Calculated properties

PBE predicts that NiAs-type SnCu (-2.4% isotropic strain within the (0001) plane) has a near-Fermi-level density of states (DOS, window half-width ≈ 0.2 eV) of 0.338 states/eV per atom, a mean Fermi velocity ⟨vF⟩ of 10.91 10⁵ m/s, a ΔE vs. the undeformed cell of 11.98 meV per atom and a direction-averaged in-plane stress σip (positive for tension) of -3.869 GPa.
PBEsol predicts that RaSr4 [I4/m] has an ωln of 5.4 meV and a product λ⟨ω²⟩ of EPC constant and mean square phonon frequency of 7 meV².
r2SCAN gives Li2VCl4 [Cmmm, #65] an atomic volume of 19 Å^3/atom.
PET-OMAD-S (machine-learned potential) predicts that K4TeSe [P4/mmm, #123] has a shear sound speed (polycrystalline) of 1.796 km s⁻¹ and a θD from elastic constants of 173.6 K.
PBEsol predicts that omega-phase Ti (under an applied pressure of 8 GPa) has a length of lattice vector a of 4.421 Å, a length of lattice vector c of 2.748 Å, a mass density of 5.125 g/cm³, a ⟨dNN⟩ of 2.618 Å, a minimum first-shell coordination distance d_min of Ti of 2.553 Å and a longest Ti–X distance (X = first-shell neighbor) of 2.899 Å. Experiment gives Ti (phase not stated) at ambient pressure a density of 4530 kg/m³ (100 K). Experiment gives Ti (ω, P6/mmm) at ambient pressure a = 4.625, c = 2.813 Å.
PBEsol predicts that hexagonal La2O2S [P-3m1] (+4.5% biaxial strain in the (0001) plane) has a lowest zone-center optical phonon frequency (negative if imaginary) of 99.61 cm-1, an average lattice thermal conductivity at 300 K of 4.736 W/m·K, a κ_lat ⊥ c at 300 K of 4.654 W/m·K, a phonon thermal conductivity along the c-axis at 300 K of 4.899 W/m·K and an average lattice thermal conductivity of the isotopically pure crystal at 300 K of 4.741 W/m·K. Measurements on unstrained La2O2S (hexagonal, P-3m1) find a thermal conductivity of 0.05 W/(cm K) (single crystal).
r2SCAN predicts that AlB2-type TiB2 [P6/mmm, #191] (spin-unpolarized) has a ΔHf of -1.1 eV/atom. Experimentally, TiB2 (hexagonal, P6/mmm) has a formation enthalpy of -1.01 eV/atom.
LDA gives SiGe5N8 [Pm, #6] (+1.5% isotropic strain within the (001) plane) a calculated smallest valence-to-conduction band gap at the same k-point of 2.520 eV.
HSE06 predicts that PbSnO3 [R3c, #161] has a calculated Eg of 2.8 eV. As measured, PbSnO3 (Fd-3m) has a band gap of 2.8 eV (powder, UV-vis diffuse reflectance).
HSE06 gives Na6MgCH4I8 [Pmm2, #25] a calculated Eg of 3.8 eV.
r2SCAN predicts that Sr2GeS4 [P21/m, #11] has a mass density of 3.52 g/cm³, an energy above the lowest-energy combination of other phases of -43 meV per atom and a cohesive energy of the solid of 4.39 eV/atom. Experimentally, it has a density of 3.51 g/cm³ (monoclinic).
PBE predicts that BaCuBi [P63/mmc, #194] has a ΔHf of -0.6 eV/atom.
r²SCAN+rVV10 gives Tl2TiCl6 [Fm-3m, #225] a mass density of 4.86 g/cm³, an energy above the lowest-energy combination of other phases of -81 meV per atom and a cohesive energy of the solid of 3.62 eV/atom.
PBE gives NbTaMo2 [Cmmm, #65] a near-Fermi-level density of states (DOS, window half-width ≈ 0.2 eV) of 0.691 states/eV per atom.
r2SCAN gives MnP-type IrSi [Pnma] a mass density of 12.95 g/cm³, an energy above the lowest-energy combination of other phases of -28 meV per atom, a cohesive energy of the solid of 6.63 eV/atom and a D(EF) of 0.35 per eV per atom. As measured, it has a density of 13.1 g/cm³.
r2SCAN predicts that ZrNbSi2 [R-3m] has a ΔHf of -0.5 eV/atom.